Simulation summary

Compound, Space group, System, Theory, Remark, V/N [Å³/atom], experiment
tetragonal Ti4Fe2IrRh, P4/mmm, "(1,1) superlattice", DFT (PBEsol), -, 13.6, -
tetragonal Sc4CoGa3, P4/mmm, -, DFT (r2SCAN), -, 17.9, -
beta-BaCu4S3, -, -, DFT (r2SCAN), -, 18.0, volume 18.24 Å³/atom (diffraction)
L12 AgAu3, Pm-3m, -, DFT (r2SCAN), -, 17.4, -
monoclinic RaSeF, C2/m, -, r²SCAN+rVV10, -, 26.0, -
weberite Ca2Sb2O7, -, -, hybrid DFT (HSE06), -, 12.7, Ca2Sb2O7 (Fd-3m): volume 12.27 Å³/atom (diffraction)
BaV2O5(SeO3), Pnma, -, HSE06+D3, -, 13.7, "volume 14.02 Å³/atom (296 K, diffraction)"
orthorhombic CCl2F2, Fdd2, -, MACE-MPA-0+D3(BJ) (machine-learned potential), doubtful: it relaxed to a cell whose proportions differ from the given one's by over 8%, 20.4, -
rhombohedral BaAuAl2, R3m, -, DFT (r2SCAN), -, 26.6, -
beta-ZrMo2O8, -, -1.5% strain applied along the [001] axis, PET-OMAD-S (machine-learned potential), -, 12.8, unstrained ZrMo2O8 (C2/c): volume 13.00 Å³/atom (diffraction)
LuNi2 Laves phase, -, -, optPBE-vdW, -, 14.9, volume 14.69 Å³/atom (diffraction)
orthorhombic Ag2UO4, Cmmm, -, DFT (r2SCAN), -, 16.6, -
LaNi2Cu, R-3m, -, DFT (r2SCAN), -, 17.5, -
cubic Ga4As3N, Pm-3m, -, DFT (LDA), -, 16.4, -
YMgCu4, F-43m, -, DFT (r2SCAN), -, 15.3, -
tetragonal Co8Ge, I4/mmm, -, DFT (r2SCAN), -, 11.2, -
rhombohedral KBrF6, R-3m, -, DFT (r2SCAN), -, 15.1, -
tetragonal Cs2RbScF6, I4/m, -, DFT (r2SCAN), -, 20.5, -
L12 MnPd3, -, -, hybrid DFT (HSE06), -, 15.1, MnPd3 (I4/mmm): volume 14.83 Å³/atom (diffraction)
orthorhombic Tl3FeO6, Cmc21, -, DFT (r2SCAN), -, 13.7, -
ZrZnGa6, Cmmm, -, DFT (r2SCAN), -, 17.3, -
orthorhombic MnHgS2, Pmc21, -, r²SCAN+rVV10, not the ground state, 23.6, -
orthorhombic MnGe7O16, Cmmm, -, hybrid DFT (HSE06), -, 9.3, -
orthorhombic CaLaPdAu, Amm2, -, DFT (PBEsol), -, 24.5, -